DFT results

CuBC₄N₄ (copper(I) tetracyanoborate) (P-43m) / DFT-r2SCAN / shear modulus 7 GPa / Young's modulus 21 GPa
α-manganese monoarsenide (P6₃/mmc) / DFT-r2SCAN / shear modulus 45 GPa / Young's modulus 110 GPa
Zn₅Ga₄Al₂ (C2/m) / DFT-r2SCAN / shear modulus 25.1 GPa / Young's modulus 67.5 GPa / Poisson ratio 0.35 / density 6.08 g/cm³ / hydrostatic bulk modulus 72.4 GPa / universal anisotropy index 0.51
Ac₃Al₂Sn₂ (Immm) / r²SCAN+rVV10 / shear modulus 38 GPa / Young's modulus 92 GPa
SrTi2O5 (C2) / DFT-r2SCAN / shear modulus 65.1 GPa / Young's modulus 169 GPa / Poisson ratio 0.29 / density 4.47 g/cm³ / hydrostatic bulk modulus 133 GPa / universal anisotropy index 0.83
Sc₄CuIn₃ (P4/mmm) / DFT-r2SCAN / shear modulus 39.5 GPa / Young's modulus 101 GPa / Poisson ratio 0.28 / density 5.81 g/cm³ / hydrostatic bulk modulus 76.8 GPa / universal anisotropy index 1.3
Bi₂In₃O₈ (C2/m) / DFT-r2SCAN / shear modulus 32.8 GPa / Young's modulus 90.4 GPa / Poisson ratio 0.38 / density 7.81 g/cm³ / hydrostatic bulk modulus 120 GPa / universal anisotropy index 0.88
AuZnAl₄ (P4/mmm) / DFT-r2SCAN / shear modulus 51.1 GPa / Young's modulus 131 GPa / Poisson ratio 0.28 / density 5.81 g/cm³ / hydrostatic bulk modulus 99.1 GPa / universal anisotropy index 0.60
FeTeSe (P2/m) / DFT-r2SCAN / shear modulus 28.3 GPa / Young's modulus 71.0 GPa / Poisson ratio 0.25 / density 6.31 g/cm³ / hydrostatic bulk modulus 44.1 GPa / universal anisotropy index 0.98
ScZrN₂ (P6₃/mmc) / r²SCAN+rVV10 / shear modulus 161 GPa / Young's modulus 395 GPa
Sr₄Ag₃Sn (Pmm2) / DFT-r2SCAN / shear modulus 14.9 GPa / Young's modulus 38.4 GPa / Poisson ratio 0.29 / density 5.05 g/cm³ / hydrostatic bulk modulus 30.3 GPa / universal anisotropy index 0.47
HfSnTe₃ (Pnma) / r²SCAN+rVV10 / shear modulus 15 GPa / Young's modulus 37 GPa
BiO(NO₃) (bismuthyl nitrate) (Aem2) / r²SCAN+rVV10 / shear modulus 22.3 GPa / Young's modulus 56.7 GPa / Poisson ratio 0.27 / density 6.08 g/cm³ / hydrostatic bulk modulus 38.2 GPa / universal anisotropy index 0.92 [observed: BiO(NO3) (phase not stated): density 4.93 g/cm³ (298 K)]
WC-type NbN (P-6m2) / DFT-r2SCAN / shear modulus 225 GPa / Young's modulus 551 GPa [observed: NbN (hexagonal epsilon-NbN, P63/mmc): shear modulus 200.5 GPa (ceramic, 300 K, ultrasonic interferometry); NbN (ε, hexagonal, P63/mmc): Young's modulus 480 GPa]
Co₃Ni₅ (Pmm2) / DFT-r2SCAN / shear modulus 86.0 GPa / Young's modulus 229 GPa / Poisson ratio 0.33 / density 9.23 g/cm³ / hydrostatic bulk modulus 223 GPa / universal anisotropy index 0.41
FeGe₂F₆ (C2/c) / r²SCAN+U+rVV10 / shear modulus 13.4 GPa / Young's modulus 33.7 GPa / Poisson ratio 0.26 / density 4.07 g/cm³ / hydrostatic bulk modulus 16.0 GPa / universal anisotropy index 4.6
Mg2Rh4In2B (I4/mmm) / DFT-r2SCAN / shear modulus 57.2 GPa / Young's modulus 151 GPa / Poisson ratio 0.32 / density 8.56 g/cm³ / hydrostatic bulk modulus 142 GPa / universal anisotropy index 0.66
Nd3CuSiS7 (P63) / DFT-r2SCAN / shear modulus 37.9 GPa / Young's modulus 96.7 GPa / Poisson ratio 0.28 / density 4.78 g/cm³ / hydrostatic bulk modulus 71.7 GPa / universal anisotropy index 0.06 [observed: density 4.901 g/cm³ (hexagonal, calculated from X-ray cell)]
ZrNbPt6 (P4/mmm) / DFT-PBEsol / shear modulus 104 GPa / Young's modulus 277 GPa
Nd₃Tb₃CrBiTe (P-6) / DFT-r2SCAN / shear modulus 30 GPa / Young's modulus 76 GPa
YBi₂SbO₈ (Cmmm) / DFT-r2SCAN / shear modulus 65.9 GPa / Young's modulus 173 GPa / Poisson ratio 0.31 / density 7.34 g/cm³ / hydrostatic bulk modulus 150 GPa / universal anisotropy index 2.0
C₁₆H₁₁CdIN₂O (P-1) / r²SCAN+rVV10 / shear modulus 5.1 GPa / Young's modulus 13.1 GPa / Poisson ratio 0.28 / density 2.20 g/cm³ / hydrostatic bulk modulus 8.8 GPa / universal anisotropy index 2.7
ZrAgZnSn (Pmmm) / DFT-r2SCAN / shear modulus 54.1 GPa / Young's modulus 138 GPa / Poisson ratio 0.28 / density 8.34 g/cm³ / hydrostatic bulk modulus 103 GPa / universal anisotropy index 0.25
Mn₃Cr₂Si₃O₁₂ garnet / r²SCAN+U / shear modulus 78.3 GPa / Young's modulus 204 GPa / Poisson ratio 0.30 / density 4.43 g/cm³ / hydrostatic bulk modulus 169 GPa / universal anisotropy index 0.10